Calculated properties

According to PET-OMat-S (machine-learned potential), ordered Mg0.5Zn0.5O (P4/mmm, no. 123) has an average lattice thermal conductivity at 300 K of 11.64 W/(m·K), a lattice thermal conductivity perpendicular to the c axis at 300 K of 12.29 W/(m·K), a c-axis κ_lat at 300 K of 10.33 W/(m·K) and an average lattice thermal conductivity of the isotopically pure crystal at 300 K of 11.88 W/(m·K).
According to r2SCAN meta-GGA, Co14 Cr3 Pr2 (R-3m, no. 166) has a μ_net without 4f moments of 23.41 μB per formula unit, a non-4f contribution to the magnetisation of 1.06 T and a percent spin polarization at the Fermi level excluding 4f moments of -43.
According to DFT (PBEsol), Nb4 Ni3 Rh1 (Pmmm, no. 47) has a DOS near E_F (about ±0.2 eV) of 0.873 states/eV per atom, a Hill shear modulus of 64.19 GPa, a VRH Young's modulus of 175.4 GPa, a ν_VRH of 0.366, a longitudinal sound speed in the polycrystalline material of 5.645 km s⁻¹ and a transverse elastic wave velocity in the polycrystal of 2.596 km s⁻¹.
When unstrained NiTiO3 (R-3) is measured, the highest zone-centre phonon is 705 cm⁻¹ (powder, Raman spectroscopy). According to rigid-ion Morse (force field), ilmenite NiTiO3 (R-3, no. 148) (uniaxial [0001] strain of -1.5%) (remark: not the ground state; without LO-TO splitting) has a highest optical phonon frequency at Γ of 813 cm-1.
At the r2SCAN meta-GGA level, Ba1 In6 O12 Sr2 (P-6, no. 174) (at a temperature of 600 K) shows a frequency at 50% cumulative lattice thermal conductivity for 100 nm grains of 76 cm-1 and a frequency at 90% cumulative lattice thermal conductivity for 100 nm grains of 188 cm-1.
According to HSE06 hybrid DFT, Na1 O2 Rb1 Zn1 (C2/c, no. 15) has an atomic volume of 16 A^3/atom.
At the r2SCAN meta-GGA level, ZrNi2Pt (I-4m2) shows a reflectance at a wavelength of 450 nm of 58 %, a reflectance at a wavelength of 550 nm of 56 %, a reflectance at a wavelength of 633 nm of 51 % and a reflectance at a wavelength of 650 nm of 51 %.
At the vdW-DF-cx level, Li2Ba7Sn2P12O40 (P-1) shows a computed minimum vertical band gap of 4.324 eV.